DFT results

Q: What does DFT (PBEsol) give for Na2YAuI5Br (P1)?
A: The isotropic aggregate V_S is 0.921 km s⁻¹ and the Debye temperature from elastic constants is 93.14 K.

Task: estimate the HSE06 hybrid DFT result for the In_Zr defect in ferroelectric orthorhombic ZrO2 (remark: further charges may be stable).
Answer: (-/+) level relative to the valence band maximum 0.91 eV and (-/+) level's depth below the conduction band minimum 4.60 eV

Q: What does DFT (PBEsol) give for CsCl-type ZrRu?
A: The volume is 17 Å³ per atom.
In the lab, it shows a volume of 17.21 Å³/atom (diffraction).

Task: estimate the DFT (PBEsol) result for strontium hafnium antimonide (SrHfSb) (I4/mmm).
Answer: average DOS within approximately ±0.2 eV of the Fermi level 0.920 states/eV per atom, VRH shear modulus G 29.77 GPa, isotropic Young's modulus in the Voigt–Reuss–Hill (VRH) scheme 73.76 GPa, second-order elastic constant C11 87.93 GPa, second-order elastic constant C12 43.94 GPa and second-order elastic constant C13 30.30 GPa